Simulation summary

Within r²SCAN, PbPdP2O7 (Pnma) is found to have an electron band mass of 4.40 m_0. BiTa7O19 (P6_322, #182) was studied in r2SCAN shifted to the HSE06 gap with spin–orbit coupling, where its static refractive index n(0) equals 2.25, its electronic part of the relative permittivity (εel) equals 5.07, its real refractive index (589 nm) equals 2.33, its optical anisotropy Δn in the long-wavelength limit equals 0.036, its birefringence (λ = 589 nm) equals 0.042 and its Abbe number equals 21. A (010) slab of ZrNb2C2 (Immm, #71) was studied in r²SCAN, where its electron work function equals 3.68 eV. BaCrO4 (barium chromate(VI)) (Cmcm, #63) was studied in r²SCAN, where its EFG tensor eigenvalue Vzz for Ba equals 3.14 ×10²¹ V/m², its ηQ(Ba) equals 0.63, its magnitude of the Ba quadrupole coupling constant equals 17.9 MHz, its highest pure quadrupole resonance frequency of barium equals 9.54 MHz, its EFG tensor eigenvalue Vzz for Cr equals -1.27 ×10²¹ V/m² and its ηQ(Cr) equals 0.02. Experiment gives BaCrO4 (Pnma) a field gradient asymmetry of 0.16 (for Cr, at room temperature, by nuclear magnetic resonance, on a powder). Zr4PdHg (P4/mmm, #123) was studied in r²SCAN, where its density ρ equals 8.764 g/cm3, its mean nearest-neighbor separation equals 2.989 angstrom, its unit-cell parameter a equals 3.333 angstrom, its c equals 11.46 angstrom and its average nearest-neighbor distance at the 12-coordinate Hg site equals 3.157 angstrom. Within r2SCAN with HSE06 band edges, a sulfur antisite on the fluorine site (SF) in SrCuSF (P4/nmm, #129) (remark: further charges may be stable) is found to have a ZPL energy for electron capture by the 0 charge state of 2.56 eV. La6Sn2AsSe3 (C2/m, #12) was studied in r2SCAN+rVV10, where its ρλ product along the least favorable axis equals 54.9 ×10⁻¹⁶ Ω m². Within r²SCAN, Ta2Mn3Ir (R-3m) is found to have an EFG tensor eigenvalue Vzz for Ta of -7.14 ×10²¹ V/m², a ηQ(Ta) of 0.58, a magnitude of the Ta quadrupole coupling constant of 547 MHz, a highest pure quadrupole resonance frequency of tantalum of 113 MHz and an EFG tensor eigenvalue Vzz for Mn of -3.25 ×10²¹ V/m².